First-principles data

formula; symmetry; case; theory; remark; result; experiment
Ra₂SrF₆; I4/mmm; -; PBEsol, harmonic; -; "PBEsol frequency of the lowest zone-center optical mode (imaginary given as negative) 56 cm⁻¹; PBEsol maximum zone-center phonon frequency without the nonanalytic term 331 cm⁻¹; lowest phonon frequency at cell-doubling q-points (PBEsol, negative if imaginary) 31 cm⁻¹; largest imaginary phonon frequency from PBEsol (shown as negative, 0 if none) 0 cm⁻¹; highest phonon frequency calculated with PBEsol 335 cm⁻¹; PBEsol mean phonon frequency ⟨ω⟩ 175 cm⁻¹"; -
BaI₃Br; Cm; -; HSE06 hybrid DFT; -; calculated E_g^dir 2.62 eV; -
Pb(N₃)Br; Pnma; -; r²SCAN+rVV10; without LO-TO splitting; top zone-centre optical mode 2191 cm⁻¹; -
ZrTiNb₂N₄; R3m; (0001) in-plane biaxial strain of +2%; PET-OMat-S (machine-learned potential); -; "strain energy per atom 8.388 meV atom⁻¹; mean in-plane normal stress in the tension-positive convention 6.282 GPa"; -
Li₂RhBi; F-43m; wavelength: 633, thickness: 10; DFT (PBEsol); -; "minimum ħω_p over polarizations 5.99 eV; intermediate principal plasma energy normalized to the largest 1; energy width ΔE of the transparent range above the lowest plasmon resonance 0.00 eV; reflectance at 633 nm 51 %; quasi-static Q_LSPR (−ε_1/ε_2) at 633 nm 0.38; CIELAB lightness 75"; -
NaBF₄; I4₁/a; -; r2SCAN meta-GGA; -; "density 2.86 g cm⁻³; energy of cohesion 4.93 eV per atom"; NaBF4 (phase not stated): density 2.47 g/cm³ (298 K, orthorhombic crystals)
TaFe₄As₂; P4₂/mnm; -; r2SCAN meta-GGA; -; mean atomic volume 13.3 Å^3/atom; -
CrAsTe₃; P2₁/m; -; r²SCAN+rVV10; -; net magnetic moment μ 0.00 μ_B/atom; -
K₆SO₅; P31m; -; DFT-LDA; -; hole effective mass (harmonic mean over directions) 2.253 m0; -
Cs2MgI2Br2; I4/mmm; -; r2SCAN meta-GGA; -; mean atomic volume 40.7 Å^3/atom; -
fluorite-type PtGa2; Fm-3m; +1% biaxial strain in the (110) plane; DFT (PBEsol); -; ρ(300 K) 11.3 μΩ·cm; unstrained PtGa2 (Fm-3m): resistivity 19.05 μΩ cm (single crystal, 293 K, four-probe)
NaBeAs; P63/mmc; -; r²SCAN+rVV10; -; "density 3.21 g cm⁻³; energy relative to competing phases -115 meV atom⁻¹; energy of cohesion 3.22 eV per atom"; density 3.16 g/cm³ (Ni2In type, directly measured density)
Ba4Pd4P3; R3; -; r2SCAN meta-GGA; -; "spin polarization of the current (negative for minority spin) 0.0 %; lowest plasma frequency ω_p along any direction 1.24 eV; ω_p (maximum over directions) 1.74 eV; resistivity scaling figure of merit ρ_0 × λ 47.1 10⁻¹⁶ Ω m²; resistivity times electron mean free path along the axis where the product is smallest 32.1 10⁻¹⁶ Ω m²; highest ρλ among the transport axes 61.6 10⁻¹⁶ Ω m²"; -
ScPtGa; Pnma; -; r2SCAN meta-GGA; -; "spectral width of the hyperbolic region 0.00 eV; chroma C* 2; CIELAB lightness 72; CIELAB red–green component 2; CIELAB b* 0.00; minimum ħω_p over polarizations 3.72 eV"; -
Zr₃Hf; Pm-3m; -; PET-OMAD-S (machine-learned potential); -; lowest ω_opt(Γ) (< 0 if imaginary) 108.2 cm⁻¹; -
zinc-blende AlP; -; (001) in-plane biaxial strain of -1%; revPBE+D3; -; electron effective mass m* 0.33 m0; -